DFT results

We ran r2SCAN meta-GGA on zinc-blende GaAs (F-43m, cubic) (-1.5% uniaxial strain along [110]) and found that its V/N is 23 A^3/atom. Measurements on unstrained GaAs (F-43m) find a volume of 22.59 Å³/atom (diffraction).
When In2AlSbAs2 (I-4m2, tetragonal) is calculated with r2SCAN meta-GGA, the effective mass of electrons is 0.04 m0.
When ScAl2N3 (P3m1, trigonal) (+2% uniaxial strain along [0001]) is calculated with DFT (PBEsol), the incompressibility is 167 GPa.
We ran r²SCAN+rVV10 on Li3LaI6 (C2, monoclinic) and found that its magnetic moment is 0.0 μB/atom.